First-principles data

Task: estimate the PBEsol on HSE06 bands + SOC result for hexagonal NaSe2Ta (P-6m2).
Answer: electron mobility at 300 K (mean over directions) 102.7 cm²/(V s), electron mobility at 300 K (in the basal plane) 84.27 cm²/(V s), electron mobility at 300 K (along c) 139.5 cm²/(V s), hole mobility at 300 K (mean over directions) 186.3 cm²/(V s), hole mobility at 300 K (in the basal plane) 254.6 cm²/(V s) and hole mobility at 300 K (along c) 49.87 cm²/(V s)

Task: estimate the PBEsol on HSE06 bands + SOC result for rock-salt MgSe.
Answer: electron mobility at 300 K (mean over directions) 140.8 cm²/(V s), electron mobility at 300 K (along the stress) 140.8 cm²/(V s), electron mobility at 300 K (across the stress, on average) 140.8 cm²/(V s), hole mobility at 300 K (mean over directions) 22.79 cm²/(V s), hole mobility at 300 K (along the stress) 22.79 cm²/(V s) and hole mobility at 300 K (across the stress, on average) 22.79 cm²/(V s)

Q: What does PBEsol on HSE06 bands + SOC give for zinc-blende SZn ((110)-plane biaxial strain: -1%)?
A: The electron mobility at 300 K (mean over directions) is 459.4 cm²/(V s), the electron mobility at 300 K (in the strained plane, on average) is 452.3 cm²/(V s), the electron mobility at 300 K (normal to the strained plane) is 473.6 cm²/(V s), the hole mobility at 300 K (mean over directions) is 54.22 cm²/(V s), the hole mobility at 300 K (in the strained plane, on average) is 67.08 cm²/(V s) and the hole mobility at 300 K (normal to the strained plane) is 28.50 cm²/(V s).
Experiment gives unstrained SZn (sphalerite, F-43m) an electron mobility of 180 cm²/(V s) (298 K). Experiment gives unstrained SZn (β, zincblende, F-43m) a hole mobility of 10 cm²/(V s).

Q: What does PBEsol on HSE06 bands + SOC give for rhombohedral In2N4ScY (R-3m) (uniaxial strain ∥ [0001]: +1.6%)?
A: The electron mobility at 300 K (mean over directions) is 177.6 cm²/(V s), the electron mobility at 300 K (along the stress) is 189.3 cm²/(V s) and the electron mobility at 300 K (across the stress, on average) is 171.7 cm²/(V s).

Q: What does PBEsol on HSE06 bands + SOC give for trigonal Ga2InN3 (P3m1)?
A: The electron mobility at 300 K (mean over directions) is 2248 cm²/(V s), the electron mobility at 300 K (in the basal plane) is 2120 cm²/(V s), the electron mobility at 300 K (along c) is 2504 cm²/(V s), the electron mobility at 300 K (in the strained plane, on average) is 2120 cm²/(V s), the electron mobility at 300 K (normal to the strained plane) is 2504 cm²/(V s) and the hole mobility at 300 K (mean over directions) is 50.78 cm²/(V s).
Measurements on Ga2InN3 (alloy, P63mc) find an electron mobility of 65 cm²/(V s) (film, doped, 300 nm, 1.7e+19 carriers per cm³, along c, 295 K, Hall mobility, mid-infrared optical Hall effect) and an electron mobility of 30 cm²/(V s) (film, doped, 300 nm, 1.7e+19 carriers per cm³, in the basal plane, 295 K, Hall mobility, mid-infrared optical Hall effect).